Simulation summary

Sr3Mn2WO9 (P-3m1) by r²SCAN+U (remark: has imaginary modes; without LO-TO splitting) => highest Γ-point phonon frequency 868 cm⁻¹
PbMg3SSe3 (No. 25) by DFT (PBEsol) => effective mass of electrons 0.48 m_0
Mo3B2 (No. 127) by r²SCAN, from the Fermi surface => mean plasma frequency 5.69 eV
Bi6GeTe10 (No. 166) by r²SCAN+rVV10 => E_above_hull 7 meV/atom, E_coh 2.85 eV atom⁻¹, ρ 7.49 g/cm³, energy of formation including the spin-orbit interaction -0.170 eV atom⁻¹; vs measured: density = 7.769 g/cm³ (trigonal, from X-ray cell), formation enthalpy = -312.8 kJ/mol, or -0.1907 eV/atom (powder, 298 K, EMF of concentration cells)
Sc2Pt (No. 189) by r2SCAN meta-GGA => dNN(Sc–Pt) 2.60 Å
zinc-blende Si0.5Ge0.5, pair made of Si-site P and Si-site Sb, chemically ordered alloy by r2SCAN meta-GGA => ε(2+/+) − Ev 0.65 eV
Ca3Ga4Al7 (C2/m) by r2SCAN meta-GGA => E_form -0.34 eV atom⁻¹
AgBiF4 (No. 123) by r2SCAN meta-GGA => phonon cutoff frequency 422 cm⁻¹, average phonon wavenumber 181 cm⁻¹, Debye temperature θD from the average phonon frequency 348 K, maximum phonon gap 0 cm⁻¹, ZPVE 33.7 meV/atom, constant-volume specific heat (Cv, 298 K) 0.352 J/(g K)
La3Tl5 (No. 63) by r2SCAN meta-GGA => elastic modulus c11 81.8 GPa, elastic modulus c12 38.0 GPa, elastic modulus c13 42.5 GPa, elastic modulus c22 85.5 GPa, elastic modulus c23 33.7 GPa, elastic modulus c33 84.9 GPa
Na4PbSi2Se6 (No. 5) by r²SCAN+rVV10 => electron density-of-states effective mass 1.3 m_0, effective density of states in the conduction band at 300 K 3.7e+19 cm⁻³, energy separation between the two lowest conduction bands 0.44 eV, hole mass 1.2 m_0, hole density-of-states effective mass 2.6 m_0, valence-band effective DOS at 300 K 1.1e+20 cm⁻³
Hg3SbS4 (No. 215) by HSE06 hybrid DFT => softest optical mode frequency at q = 0 (negative if unstable) -36.53 cm⁻¹
Bi2Ti2O7 (No. 12), small electron polaron by r2SCAN meta-GGA => stabilisation energy of the self-trapped state 0.31 eV, Ec − Et 1.15 eV, energy cost of the lattice distortion 0.84 eV, hopping barrier 0.26 eV
SrEuH2I2 (P4mm) by r²SCAN+rVV10 => net magnetization 0.54 T
Si-terminated La2SiO5(010) covered by Pt(001) by r²SCAN+rVV10 with HSE06 band edges => n-type Schottky barrier height 3.05 eV
Th2Al2C3 (No. 58) by r2SCAN meta-GGA => volume-normalized absorption cross section of a small nanosphere in water (400–700 nm) 9.8 μm²/μm³, volume-normalized absorption cross section of a small nanosphere in water (700–1350 nm) 2.5 μm²/μm³
TiRh2Pd (P4/mmm) by r2SCAN meta-GGA => E_form -0.63 eV atom⁻¹
FeNpTiO6 (No. 102) by r²SCAN+U => net spin moment 0.00 μB/atom
Zr3FeZn2 (No. 65) by r2SCAN meta-GGA => avg. Bader charge (Zr) 1.19 e, avg. Bader charge (Fe) -1.35 e, avg. Bader charge (Zn) -1.12 e
HfZr5In2 (Pbam) by r2SCAN meta-GGA => ⟨V_Bader⟩(Hf) 21.4 Å3, ⟨V_Bader⟩(Zr) 19.9 Å3, ⟨V_Bader⟩(In) 28.1 Å3
Ti6SnBi (No. 200) by r2SCAN meta-GGA => L* (CIELAB colour) 78, a* coordinate in CIELAB color space 2, b* value 6, CIELAB chroma C* 6
AuSbS2 (No. 6) by BEEF-vdW (remark: doubtful) => hole eff. mass (directional harmonic avg.) 1.368 m_0
Co2NiRh (No. 139) by r2SCAN meta-GGA => E_form 0.00 eV atom⁻¹
Co4NiIn5 (No. 123) by r2SCAN meta-GGA => PDOS(EF) of nickel 3d orbitals per eV per atom of Ni 0.44, PDOS(EF) of cobalt 3d orbitals per eV per atom of Co 0.82, PDOS(EF) of indium 5s orbitals per eV per atom of In 0.022, PDOS(EF) of indium 5p orbitals per eV per atom of In 0.15
amorphous Hf74Ge26 oxide by r²SCAN+rVV10 (remark: a learned potential made the glass) => mass density 8.18 g/cm³
ZnVF6 (No. 2) by r²SCAN+U => shear modulus 26.3 GPa, modulus of elasticity in tension 59.6 GPa, Poisson ratio 0.13, ρ 3.88 g/cm³, bulk modulus −V(∂P/∂V) 22.4 GPa, universal anisotropy 2.3
FeCo2Pt (No. 139) by r2SCAN meta-GGA => first-neighbor distance r(Co–Co) 2.59 Å, dNN(Fe–Pt) 2.59 Å
Rb2NaIrBr6(10-10) surface (No. 164), 12.7-Å-thick slab by DFT (PBEsol) => E_vac − E_CBM 3.03 eV
Ti5NbSn3 (No. 193) by r2SCAN meta-GGA => electric field gradient (EFG) Vzz at niobium nuclei -5.28 ×10²¹ V/m², asymmetry parameter of the electric field gradient at Nb 0.00, Nb NQCC (absolute value) 40.9 MHz, highest zero-field quadrupole resonance frequency of the Nb nuclei 6.81 MHz, electric field gradient (EFG) Vzz at tin nuclei 3.32 ×10²¹ V/m², asymmetry parameter of the electric field gradient at Sn 0.23
ordered Mg0.5Cd0.5Te (No. 6) by r²SCAN+rVV10 => elastic modulus c44 9.1 GPa, elastic modulus c55 7.5 GPa, elastic modulus c66 10.6 GPa, elastic modulus c15 3.3 GPa, elastic modulus c25 -3.5 GPa, elastic modulus c35 -0.2 GPa
Sr2ZnO3 (No. 71) by HSE06 hybrid DFT => calculated Eg^dir 2.490 eV
Mg3VO4 (No. 13), T/K = 300 by r²SCAN+U => phonon thermal conductivity along the a axis 25 W/m·K, lattice thermal conductivity along [010] 20 W/m·K, κL along c 26 W/m·K
Mg2NF (I41/amd), S on F's site by r²SCAN with HSE06 band edges (remark: further charges may be stable) => FWHM at 300 K of the luminescence from electron capture by a centre of charge 0 0.58 eV